DFT results

Within r2SCAN, YAP (YAlO3) is found to have a static dielectric constant ε0 of 16.8. When it is measured, the static permittivity is 16 (300 K, at 10 GHz).
P-type transport in Ta2PdS6 (C2/m, No. 12) was studied in HSE06 + spin-orbit coupling, where its Seebeck coefficient at 900 K and a carrier concentration of 1e+18 cm⁻³ equals 38 μV/K, its Seebeck coefficient at 900 K and a carrier concentration of 1e+19 cm⁻³ equals 81 μV/K, its Seebeck coefficient at 900 K and a carrier concentration of 1e+20 cm⁻³ equals 180 μV/K and its Seebeck coefficient at 900 K and a carrier concentration of 1e+21 cm⁻³ equals 36 μV/K.
NbCuGe (P4/nmm, No. 129) was studied in r2SCAN, where its Im ε_inter at ħω = 0.5 eV equals 56, its Im ε_inter at ħω = 0.75 eV equals 51, its Im ε_inter at ħω = 1 eV equals 41, its Im ε_inter at ħω = 1.25 eV equals 33, its Im ε_inter at ħω = 1.5 eV equals 26 and its Im ε_inter at ħω = 2 eV equals 22.
C16H12Br2N4Zn (P-1, No. 2) was studied in r2SCAN+rVV10, where its E above hull equals 236 meV/atom, its cohesion energy equals 5.07 eV per atom and its volumetric mass density equals 2.03 g/cc.
Within r2SCAN, Zr3Al3C5 (P6_3/mmc, No. 194) is found to have a density of states at the Fermi level of 0.083 per eV per atom.
Within r2SCAN+U, Y2NiPtO6 (P21/c) is found to have a saturation magnetisation μ_0M_s of 0.20 T.
Within r2SCAN with HSE06 band edges, the Tm_Zn defect in Zn2AlO2N (Cmc2_1, No. 36) (in equilibrium with the phases into which the crystal would decompose) is found to have a defect formation enthalpy with the Fermi energy at midgap of 0.68 eV.
anatase-type ZrO2 (I41/amd) was studied in WC, where its atomic volume equals 14.1 Å^3/atom. In experiments on ZrO2 (P21/c), the volume is 11.70 Å³/atom (diffraction).